{"formula": "tetragonal NiCrF₆", "sg": "I4/m", "xc": "HSE", "heat of formation [eV per atom]": -2.55}
{"formula": "cubic Cd₃PbO", "sg": "Pm3̄m", "xc": "r²SCAN+rVV10", "mass per unit volume [g/cm3]": 9.17, "formation energy ΔE_cp relative to the most competing phases [meV per atom]": 309, "atomisation energy per atom [eV per atom]": 2.20, "N(E_F) [per eV per atom]": 0.36}
{"formula": "trigonal RuRhCo₂", "sg": "P3m1", "case": "under biaxial strain of +1.5% in the (0001) plane", "xc": "GGA-PBEsol", "volume [Å³ per atom]": 12.4}
{"formula": "NbMoCSi", "sg": "P3m1", "xc": "GGA-PBEsol", "wavenumber of the lowest-lying optical phonon at the Brillouin zone centre (negative if imaginary) [1/cm]": 174.6, "ρ_ph(300 K) in the ab plane [uOhm cm]": 85.53, "phonon-induced electrical resistivity in the c direction at 300 K [uOhm cm]": 73.50, "electron-phonon coupling constant λ": 0.875, "electron mean free path at 300 K [nm]": 1.591}
{"formula": "monoclinic MnVF₅", "sg": "C2/c", "xc": "r²SCAN+U", "heat of formation [eV per atom]": -3.06}
{"formula": "InTe", "sg": "Pm-3m", "xc": "r²SCAN", "mass per unit volume [g/cm3]": 7.01, "atomisation energy per atom [eV per atom]": 2.44, "N(E_F) [per eV per atom]": 0.59, "experimental value": "InTe (I4/mcm): density 6.29 g/cm³ (298 K)"}
{"formula": "cubic Cs₂NiF₆", "sg": "Fm3̄m", "xc": "r²SCAN", "E_ST (electron) [eV]": 1.24, "electron polaron level below the CBM [eV]": 2.55}
{"formula": "rhombohedral Li₆Tc₄O₁₇", "sg": "R3̄", "xc": "r²SCAN", "mass per unit volume [g/cm3]": 2.86, "formation energy ΔE_cp relative to the most competing phases [meV per atom]": 67, "atomisation energy per atom [eV per atom]": 4.83}
{"formula": "rock-salt CaS", "sg": "Fm3̄m", "xc": "GGA-PBE", "volume [Å³ per atom]": 23.4, "experimental value": "volume 23.03 Å³/atom (diffraction)"}
{"formula": "NaFe3O2N2", "sg": "R-3m", "xc": "r²SCAN", "remark": "the magnetic order is undecided", "maximum magnetic moment on an individual atom [μB]": 3.76, "magnetisation μ_0M [T]": 0.00, "magnitude of the spin polarisation P at the Fermi energy [%]": 0.0, "energy of the lowest non-ferromagnetic order relative to the ferromagnetic state [meV per magnetic atom]": -71}
{"formula": "rhombohedral HgSnF₆", "sg": "R3̄", "xc": "r²SCAN", "volume [Å³ per atom]": 15.2}
{"formula": "B3 AlP", "case": "under biaxial strain of -1.6% in the (110) plane", "xc": "HSE06@PBE", "calculated electronic band gap [eV]": 2.08, "experimental value": "unstrained AlP (zincblende, F-43m): band gap 2.45 eV (298 K, indirect)"}
{"formula": "rock-salt CaO", "sg": "Fm3̄m", "case": "ε_[111] = -0.8%, uniaxial", "xc": "rev-vdW-DF2", "direction-averaged hole mass m_h (harmonic mean) [mₑ]": 0.832, "E_strained − E_unstrained [meV per atom]": 0.523, "uniaxial normal stress (compression negative) [GPa]": -1.490}
{"formula": "Pt5AlP", "sg": "P4/mmm", "xc": "r²SCAN", "net spin moment [Bohr magnetons per atom]": 0.00}
{"formula": "CsCl-type RhIn", "sg": "Pm-3m", "xc": "r²SCAN", "remark": "without LO-TO splitting", "highest Γ-point phonon frequency [1/cm]": 175}
{"formula": "orthorhombic ordered Hf₀.₂₅Zr₀.₇₅O₂", "sg": "Amm2", "case": "under biaxial strain of +0.75% in the (001) plane", "xc": "HSE06@PBE", "calculated electronic band gap [eV]": 6.01}
{"formula": "tetragonal ZrZnAl₂", "sg": "P4/mmm", "xc": "phonons alone in r²SCAN, at 300 K", "r2SCAN electron mean free path at 300 K [nm]": 23.9}
{"formula": "monoclinic AgNbMoO₆", "sg": "P2₁", "case": "gap: G0W0, wavelength: 589, thickness: 500", "xc": "r²SCAN with independent particles and G0W0's gap, at long wavelengths", "zero-frequency IPA refractive index n(0)": 2.37, "long-wavelength birefringence in the independent-particle approximation": 0.132}
{"formula": "rhombohedral ordered Sc₀.₅Al₀.₅N", "sg": "R3m", "case": "ε_[11̄00] = -0.8%, uniaxial", "xc": "BLYP", "remark": "doubtful: the k-points may have missed a band edge, or a crossing of bands", "m_e* [mₑ]": 1.84}
{"formula": "cubic ZnS", "case": "under 12 GPa pressure", "xc": "PBEsol+D3", "volume [Å³ per atom]": 17.1, "experimental value": "ZnS (F-43m) at ambient pressure: volume 19.84 Å³/atom (diffraction)"}
{"formula": "Na2MnOsO6", "sg": "P21/c", "xc": "r²SCAN", "calculated electronic band gap [eV]": 0.00}
{"formula": "orthorhombic TlI", "sg": "Cmcm", "xc": "GGA-PBEsol", "wavenumber of the lowest-lying optical phonon at the Brillouin zone centre (negative if imaginary) [1/cm]": 22.59}
{"formula": "tetragonal CoFeReO₆", "sg": "P4₂nm", "xc": "r²SCAN+U", "mass per unit volume [g/cm3]": 6.85, "formation energy ΔE_cp relative to the most competing phases [meV per atom]": 77}
{"formula": "hexagonal FeOs₂Be₃", "sg": "P6₃/mmc", "xc": "GGA-PBE", "mass per unit volume [g/cm3]": 12.70, "formation energy ΔE_cp relative to the most competing phases [meV per atom]": -1, "atomisation energy per atom [eV per atom]": 5.69, "N(E_F) [per eV per atom]": 0.71}
{"formula": "ilmenite-type NaBiO₃(0001)", "case": "against: water", "xc": "r²SCAN", "surface IE (semilocal DFT) [eV]": 6.09, "surface electron affinity E_ea calculated with a semilocal XC functional [eV]": 4.37}
{"formula": "trigonal BaPbSn", "sg": "P3m1", "xc": "r²SCAN", "heat of formation [eV per atom]": -0.67}
{"formula": "cubic LiRh₂Zn", "sg": "Fm3̄m", "xc": "r²SCAN", "mass per unit volume [g/cm3]": 9.00, "formation energy ΔE_cp relative to the most competing phases [meV per atom]": 117, "atomisation energy per atom [eV per atom]": 3.69, "N(E_F) [per eV per atom]": 0.96}
{"formula": "rhombohedral GaAlBiSb", "sg": "R3m", "xc": "HSE", "calculated electronic band gap [eV]": 0.40}
{"formula": "cubic ScAl₃", "sg": "Pm3̄m", "case": "cell parameters taken from LiAl₃", "xc": "r²SCAN", "electron-phonon coupling constant λ": 0.174, "electron mean free path at 300 K [nm]": 27.64}
{"formula": "Rb2MoSe4", "sg": "P21/m", "xc": "r²SCAN", "ε_∞": 4.83}
{"formula": "monoclinic BeWCl₅", "sg": "C2/m", "xc": "r²SCAN+U+rVV10", "mass per unit volume [g/cm3]": 3.38, "formation energy ΔE_cp relative to the most competing phases [meV per atom]": 29}
{"formula": "tetragonal ordered Hf₀.₅Zr₀.₅WN₂", "sg": "I4̄m2", "case": "cell parameters taken from HfZrTi₂N₄", "xc": "r²SCAN", "density of states within about 0.2 eV of the Fermi energy [states/eV per atom]": 0.495}